{"compound": "orthorhombic Ag2 Pb1 Se3", "space_group": "Cmc2₁, No. 36", "method": "PBEsol", "density [g/cm³]": 6.528, "average nearest-neighbor distance ⟨d_NN⟩ [Å]": 2.594, "cell parameter a [Å]": 12.93, "lattice parameter b [Å]": 7.372, "c [Å]": 7.042, "mean distance d_avg of the 4 nearest atoms from the Pb site [Å]": 2.710}
{"compound": "cubic Gd3 O6 Sc1", "space_group": "Ia-3, No. 206", "method": "r2SCAN", "atomic volume [Å^3/atom]": 14.7}
{"compound": "tetragonal Cu1 Pd1 Ta1 Ti1", "space_group": "P4mm, No. 99", "method": "r2SCAN", "atomic volume [Å^3/atom]": 15.2}
{"compound": "ThRu4Sb12", "space_group": "Im-3", "method": "r2SCAN", "net magnetic moment μ [μB/atom]": 0.00}
{"compound": "Mg2ZrRh4Sn", "space_group": "P4/mmm", "method": "r2SCAN", "400–700 nm absorption cross section per volume of a sphere in water in the small-particle limit [μm²/μm³]": 15, "700–1350 nm absorption cross section per volume of a sphere in water in the small-particle limit [μm²/μm³]": 4.9}
{"compound": "tetragonal N1 O1 Zr4(110) surface", "space_group": "I4₁md, No. 109", "system": "top layer 2 Zr, then ON", "method": "r2SCAN", "surface formation energy [J m⁻²]": 2.47}
{"compound": "monoclinic Cs2 I4 Sr1", "space_group": "C2/m, No. 12", "method": "r2SCAN+rVV10 shifted to the HSE06 gap", "long-wavelength refractive index": 1.82, "electronic contribution to the dielectric constant": 3.33, "n at 589 nm": 1.87, "static electronic birefringence": 0.020, "optical birefringence at 589 nm": 0.022, "V-number": 26}
{"compound": "trigonal Mo2 Se2 Te4 V1", "space_group": "P3m1, No. 156", "system": "+2% biaxial strain in the (0001) plane", "method": "HSE06", "calculated E_g [eV]": 0.00}
{"compound": "Pm-3m YPd₃(110)/P6₃mc indium nitride (11-20) interface", "method": "r2SCAN+rVV10", "remark": "this method failed a lab check: work of separation", "work of separation per unit area [J m⁻²]": 2.17}
{"compound": "orthorhombic C1 Hf2", "space_group": "Pnma, No. 62", "method": "r2SCAN", "formation energy [eV atom⁻¹]": -0.72}
{"compound": "Ba2HoReO6", "space_group": "Fm-3m", "method": "r2SCAN", "incompressibility [GPa]": 158}
{"compound": "tetragonal Nb2 Ni1 Pt9", "space_group": "P4/mmm, No. 123", "method": "r2SCAN + SOC", "m_orb(Ni) for M ∥ c [μB]": 0.063}
{"compound": "C2F6Br5SeTa", "space_group": "Cmc21", "method": "LDA", "calculated direct band gap [eV]": 2.000}
{"compound": "monoclinic Sb2 Se3", "space_group": "P2₁/m, No. 11", "measured": "Sb2 Se3 (orthorhombic, Pnma): smallest direct gap = 1.17 eV (298 K)", "method": "HSE06", "calculated direct band gap [eV]": 0.84}
{"compound": "orthorhombic Ag2 O4 W1", "space_group": "Pnn2, No. 34", "system": "on the HSE06 structure", "measured": "optical gap = 3.22 eV (at an unstated temperature, on a commercial sample)", "method": "DD-r2SCANH with spin-orbit coupling", "calculated E_g [eV]": 3.96}
{"compound": "monoclinic Cu2 Pd2 Pt3", "space_group": "C2/m, No. 12", "method": "r2SCAN", "principal component of the electric field gradient at the palladium site [×10²¹ V/m²]": -1.31, "magnitude of the Pd quadrupole coupling constant [MHz]": 21.0, "frequency of the uppermost Pd NQR line [MHz]": 5.96, "principal component of the electric field gradient at the copper site [×10²¹ V/m²]": -0.82, "Cu-site field-gradient asymmetry parameter": 0.71}
{"compound": "rhombohedral Ga5 In1 Sb7 Sc1", "space_group": "R3m, No. 160", "system": "on the lattice of InGa5AlSb7", "method": "HSE12s", "calculated E_g [eV]": 0.77}
{"compound": "columbite-type ZnV₂O₆", "system": "vanadium-site molybdenum (Mo(V))", "method": "r2SCAN with HSE06 band edges", "remark": "further charges may be stable", "trap level E_t − E_v (+1/0) [eV]": 2.70}
{"compound": "chalcopyrite CuGaSe2", "space_group": "I-42d", "method": "PBEsol", "wavenumber of the lowest-lying optical phonon at the Brillouin zone centre (negative if imaginary) [cm^-1]": 63.22}
{"compound": "Ti9O17", "space_group": "P-1", "method": "r2SCAN+U", "conduction-band effective mass [m0]": 2.90}
{"compound": "tetragonal Cl5 Ni1 Rb2(100) surface", "space_group": "I4mm, No. 107", "system": "10.5 Å film", "method": "r2SCAN", "CBM depth below vacuum [eV]": 6.06}
{"compound": "CaMg2As2", "space_group": "P-3m1", "system": "interstitial H", "method": "r2SCAN with HSE06 band edges", "ZPL for capture of a valence-band hole (initial charge state 0) [eV]": 1.14, "Franck–Condon shift for hole capture at charge 0 [eV]": 0.90, "average phonon energy for hole capture in charge state 0 [meV]": 63, "Huang–Rhys factor S (lower bound, hole capture, q = 0)": 14.3, "classical NMP hole-capture barrier (initial charge state 0) [eV]": 0.02}
{"compound": "orthorhombic Ag1 In3 La1 Pd2 Y2", "space_group": "Amm2, No. 38", "method": "r2SCAN", "per-atom electron population of the occupied La(5d) states": 2.2, "E_F-referenced center of mass of the occupied La 5d partial DOS [eV]": -2.21, "per-atom electron population of the occupied La(4f) states": 0.2, "E_F-referenced center of mass of the occupied La 4f partial DOS [eV]": -1.70, "per-atom electron population of the occupied Y(4d) states": 2.0, "E_F-referenced center of mass of the occupied Y 4d partial DOS [eV]": -2.12}
{"compound": "monoclinic ordered CuAlSe₁.₅S₀.₅", "space_group": "C2, No. 5", "system": "missing copper atom (VCu), in the growth that favours it most", "method": "r2SCAN with HSE06 band edges", "defect formation enthalpy with the Fermi energy at midgap [eV]": -0.47}
{"compound": "rhombohedral Cr1 Li1 Mn1 O24 P6 Ti3", "space_group": "R3, No. 146", "method": "r2SCAN+U", "net magnetic moment μ [μB/atom]": 0.06}
{"compound": "Ta5NbSn2", "space_group": "P-4m2", "method": "r2SCAN", "unscreened free-carrier plasma energy ħω_p [eV]": 3.69, "total solar absorptance of an opaque surface [%]": 43, "T_vis of a 10 nm film [%]": 18, "mean imaginary dielectric constant ε₂ due to interband transitions at wavelengths of 800 to 2500 nm": 34}
{"compound": "cubic SrVO₃", "method": "r2SCAN+DMFT at 600 K with no U on the anions", "conductivity spectral weight from 0 to 0.5 eV in DMFT, normalised to its band-theory value [%]": 76, "light transmittance τ_v (metal film, thickness 10 nm, DMFT) [%]": 91, "α_sol (flat surface, DMFT) [%]": 63, "optical absorption coefficient α at λ = 5000 nm (DMFT) [per μm]": 35.8, "reflectivity at 5000 nm (DMFT) [%]": 95, "PM-phase bandgap E_g in the DMFT calculation of optical spectra [eV]": 0.0}
{"compound": "1T-GeS₂", "space_group": "P-3m1, No. 164", "method": "full matrix elements in PBEsol, on HSE06's bands", "electron mobility μ_e (full matrix elements) [cm² V⁻¹ s⁻¹]": 79}
{"compound": "orthorhombic Au1 Cu1 La4", "space_group": "Pnma, No. 62", "method": "r2SCAN", "La 5d projected DOS at the Fermi level (states/eV per La atom)": 1.11, "La 4f projected DOS at the Fermi level (states/eV per La atom)": 0.12, "Cu 3d projected DOS at the Fermi level (states/eV per Cu atom)": 0.093, "Au 5d projected DOS at the Fermi level (states/eV per Au atom)": 0.081}
{"compound": "hexagonal Ni2 Si1 Sr1", "space_group": "P6₃/mmc, No. 194", "method": "r2SCAN", "T_vis of a 10 nm film [%]": 37, "width of the photon-energy range with hyperbolic dispersion [eV]": 0.95, "mean imaginary dielectric constant ε₂ due to interband transitions at wavelengths of 800 to 2500 nm": 6.9}
{"compound": "orthorhombic Mg2 O4 Ti1", "space_group": "Pbam, No. 55", "method": "HSE06", "calculated direct band gap [eV]": 4.292, "relative total energy (Fd-3m phase taken as zero) [meV per atom]": 62.94}
{"compound": "tetragonal Pt9 Sn1 Zn2", "space_group": "P4/mmm, No. 123", "method": "r2SCAN", "CIELAB lightness": 85, "redness (a*)": -4, "colour coordinate b*": 4, "chroma in the CIE L*a*b* colour space": 5}